Computed values

compound & symmetry & case & theory & remark & result & experimental value \\
\hline
Pt4 Si1 Sn1 & R$\bar{3}$m & - & r²SCAN & - & distance to the convex hull 68 meV per atom; cohesive energy per atom 5.67 eV atom⁻¹; total density of states (TDOS) at E$_{F}$ 0.18 per eV per atom; γ$_{band}$ 2.58 mJ/(mol K²); mass density 15 g/cm³; formation energy with SOC -0.514 eV atom⁻¹ & - \\
K2SnSe3 & P-1 & - & r²SCAN+rVV10 & - & phonon entropy at 50 K 51.0 J/(mol K); phonon entropy at 100 K 117.6 J/(mol K); phonon entropy at 200 K 207.0 J/(mol K); phonon entropy at 298 K 264.0 J/(mol K); phonon entropy at 600 K 366.6 J/(mol K); phonon entropy at 1000 K 442.8 J/(mol K) & - \\
Pr5 Sn4 & Pnma & - & r²SCAN & - & distance to the convex hull 3 meV per atom; total density of states (TDOS) at E$_{F}$ 0.44 per eV per atom; γ$_{band}$ 9.36 mJ/(mol K²); mass density 6.77 g/cm³; total magnetic moment without the 4f contribution 0.63 μB per formula unit; formation energy with SOC -0.889 eV atom⁻¹ & - \\
amorphous Fe72B16Zr12 & - & - & r²SCAN & a learned potential made the glass & phonon contribution to the entropy at room temperature 3.27 k_B per atom; ZPE 44.7 meV per atom & - \\
Ba3 Ca2 Sr7 & Cmmm & - & r²SCAN & - & distance to the convex hull 60 meV per atom; cohesive energy per atom 1.86 eV atom⁻¹; total density of states (TDOS) at E$_{F}$ 0.83 per eV per atom; γ$_{band}$ 23.5 mJ/(mol K²); mass density 2.65 g/cm³ & - \\
Ce5 N8 Sm3 & R$\bar{3}$m & - & r²SCAN & - & distance to the convex hull 2 meV per atom; total density of states (TDOS) at E$_{F}$ 0.70 per eV per atom; γ$_{band}$ 26.4 mJ/(mol K²); mass density 8.07 g/cm³; net moment μ$_{net}$ not counting the samarium 4f electrons 0.00 μB per formula unit & - \\
Rh2 Sn1 V1 & I4/mmm & - & PBEsol+DMFT & - & electronic specific heat coefficient 43.32 mJ/(mol K²) & - \\
C2 Ta3 & R$\bar{3}$c & - & r²SCAN & - & distance to the convex hull 61 meV per atom; cohesive energy per atom 8.47 eV atom⁻¹; total density of states (TDOS) at E$_{F}$ 0.50 per eV per atom; γ$_{band}$ 5.85 mJ/(mol K²); mass density 14.72 g/cm³; formation energy with SOC -0.655 eV atom⁻¹ & - \\
CuAl & C2/m & - & r²SCAN & - & C$_{v}$(50 K) 9.8 J/(mol K); C$_{v}$(100 K) 26.2 J/(mol K); C$_{v}$(200 K) 40.8 J/(mol K); C$_{v}$(298 K) 45.4 J/(mol K); C$_{v}$(600 K) 48.6 J/(mol K); C$_{v}$(1000 K) 49.4 J/(mol K) & - \\
B20 NiSi & P213 & - & PBEsol+DMFT & - & electronic specific heat coefficient 1.350 mJ/(mol K²) & NiSi (Pnma): Sommerfeld coefficient 1.73 mJ/(mol K²) \\
Cu6 Sb1 Sn1 & P$\bar{6}$m2 & - & r²SCAN, quasi-harmonic to first order, at constant pressure, with the electrons' part, if any & - & constant-pressure heat capacity C$_{p}$ at room temperature computed with the r2SCAN functional 204.0 J/(mol K) & - \\
Cu1 La3 O2 S3 & Pnma & - & r²SCAN & - & phonon entropy at 50 K 25.2 J/(mol K); phonon entropy at 100 K 84.6 J/(mol K); phonon entropy at 200 K 191.7 J/(mol K); phonon entropy at 298 K 269.1 J/(mol K); phonon entropy at 600 K 417.6 J/(mol K); phonon entropy at 1000 K 530.1 J/(mol K) & - \\
wurtsalt ZnZrN$_{2}$ & P3m1 & - & r²SCAN & - & C$_{v}$(50 K) 13.6 J/(mol K); C$_{v}$(100 K) 34.0 J/(mol K); C$_{v}$(200 K) 62.4 J/(mol K); C$_{v}$(298 K) 77.6 J/(mol K); C$_{v}$(600 K) 93.2 J/(mol K); C$_{v}$(1000 K) 97.2 J/(mol K) & - \\
Ir4 Mg1 Si3 Y2 & P$\bar{4}$m2 & - & r²SCAN & - & distance to the convex hull 23 meV per atom; cohesive energy per atom 6.27 eV atom⁻¹; total density of states (TDOS) at E$_{F}$ 0.59 per eV per atom; γ$_{band}$ 13.9 mJ/(mol K²); mass density 10.27 g/cm³; formation energy with SOC -1.008 eV atom⁻¹ & - \\
TaW4MoN6 & P-6m2 & - & PBEsol+DMFT & - & electronic specific heat coefficient 14.15 mJ/(mol K²) & - \\
HoNi2P2 & I4/mmm & - & r²SCAN & - & distance to the convex hull 0.0 meV per atom; total density of states (TDOS) at E$_{F}$ 0.29 per eV per atom; γ$_{band}$ 3.45 mJ/(mol K²); mass density 8.32 g/cm³ & - \\
Ag1 Mg2 Pt1 & Fm$\bar{3}$m & - & r²SCAN & - & distance to the convex hull 0.0 meV per atom; cohesive energy per atom 3.58 eV atom⁻¹; total density of states (TDOS) at E$_{F}$ 0.30 per eV per atom; γ$_{band}$ 2.84 mJ/(mol K²); mass density 8.81 g/cm³; formation energy with SOC -0.560 eV atom⁻¹ & - \\
Al1 B4 P4 Sb1 & I$\bar{4}$ & - & PET-OMAD-S (machine-learned potential) & - & lowest q = 0 optical phonon frequency ν$_{opt}$ (minus sign if imaginary) 180.0 cm⁻¹; average linear thermal expansion coefficient at room temperature 3.328 10⁻⁶/K; Grüneisen coefficient at a temperature of 300 K 0.643; C$_{p}$(300 K) 172.4 J/(mol K); 298.15 K entropy 148.9 J/(mol K) & - \\
Ca1 Np2 O9 Rb3 & P$\bar{3}$m1 & - & r²SCAN & - & distance to the convex hull 50 meV per atom; cohesive energy per atom 5.31 eV atom⁻¹; total density of states (TDOS) at E$_{F}$ 0.74 per eV per atom; γ$_{band}$ 26.4 mJ/(mol K²); mass density 6.31 g/cm³; formation energy with SOC -2.780 eV atom⁻¹ & - \\
As3 Eu2 Zn2 & C2/m & - & r²SCAN & - & distance to the convex hull 4 meV per atom; cohesive energy per atom 3.25 eV atom⁻¹; total density of states (TDOS) at E$_{F}$ 0.15 per eV per atom; γ$_{band}$ 2.52 mJ/(mol K²); mass density 6.87 g/cm³ & - \\
wurtzite InAs & - & - & r²SCAN+rVV10 & - & phonon entropy at 50 K 12.4 J/(mol K); phonon entropy at 100 K 30.6 J/(mol K); phonon entropy at 200 K 58.4 J/(mol K); phonon entropy at 298 K 76.8 J/(mol K); phonon entropy at 600 K 110.8 J/(mol K); phonon entropy at 1000 K 136.0 J/(mol K) & InAs (F-43m): standard entropy 75.7 J/(mol K) (single crystal, 298 K) \\
Mg1 Mo2 Si2 & P4/mbm & - & PBEsol+DMFT & - & electronic specific heat coefficient 2.435 mJ/(mol K²) & - \\
C1 In2 Ni6 & Fm$\bar{3}$m & - & r²SCAN & - & distance to the convex hull 0.0 meV per atom; cohesive energy per atom 4.59 eV atom⁻¹; total density of states (TDOS) at E$_{F}$ 0.76 per eV per atom; γ$_{band}$ 16.02 mJ/(mol K²); mass density 9.28 g/cm³ & - \\
F12 Sb2 Sr1 & P$\bar{1}$ & - & r²SCAN+rVV10 & - & C$_{v}$(50 K) 75 J/(mol K); C$_{v}$(100 K) 159 J/(mol K); C$_{v}$(200 K) 255 J/(mol K); C$_{v}$(298 K) 303 J/(mol K); C$_{v}$(600 K) 352 J/(mol K); C$_{v}$(1000 K) 366 J/(mol K) & - \\
Ag6 Al5 Ti1 & Cmmm & - & PBEsol+DMFT & - & electronic specific heat coefficient 15.24 mJ/(mol K²) & - \\
Mn1 Mo1 Ta1 Ti1 & F$\bar{4}$3m & - & r²SCAN & - & distance to the convex hull 71 meV per atom; cohesive energy per atom 5.46 eV atom⁻¹; total density of states (TDOS) at E$_{F}$ 0.91 per eV per atom; γ$_{band}$ 8.56 mJ/(mol K²); mass density 10.21 g/cm³; formation energy with SOC -0.093 eV atom⁻¹ & - \\
Bi2GeSe5 & P21/c & - & PET-MAD, harmonic, at constant volume, on a structure that the potential relaxed and DFT didn't & - & harmonic vibrational heat capacity at T = 298 K using a machine-learning force field (MLFF) 192.8 J/(mol K) & - \\
Al2 Mn1 V1 & - & slab cut parallel to the (110) plane, around 12 angstroms thick, outermost aluminum swapped out for silicon & PBEsol+DMFT & - & electronic specific heat coefficient 10.152 mJ/(mol K²) & - \\
Ag4 Pt1 Ti7 & C2/m & - & PBEsol+DMFT & - & electronic specific heat coefficient 73.87 mJ/(mol K²) & - \\
Ir1 Re1 & P$\bar{6}$m2 & - & r²SCAN & - & distance to the convex hull 107 meV per atom; cohesive energy per atom 7.54 eV atom⁻¹; total density of states (TDOS) at E$_{F}$ 0.64 per eV per atom; γ$_{band}$ 3.00 mJ/(mol K²); mass density 21.92 g/cm³; formation energy with SOC -0.192 eV atom⁻¹ & - \\
Hf2Co3Al & Cmmm & - & PBEsol+DMFT & - & electronic specific heat coefficient 24.516 mJ/(mol K²) & - \\
Al1 Rh1 Ru1 Ti1 & P4mm & - & r²SCAN & - & lowest q = 0 optical phonon frequency ν$_{opt}$ (minus sign if imaginary) 155.4 cm⁻¹; average linear thermal expansion coefficient at room temperature 7.025 10⁻⁶/K; CTE perpendicular to c at room temperature 6.838 10⁻⁶/K; linear expansion coefficient α$_{∥c}$ at room temperature 7.400 10⁻⁶/K; Grüneisen coefficient at a temperature of 300 K 1.751; C$_{p}$(300 K) 90.56 J/(mol K) & - \\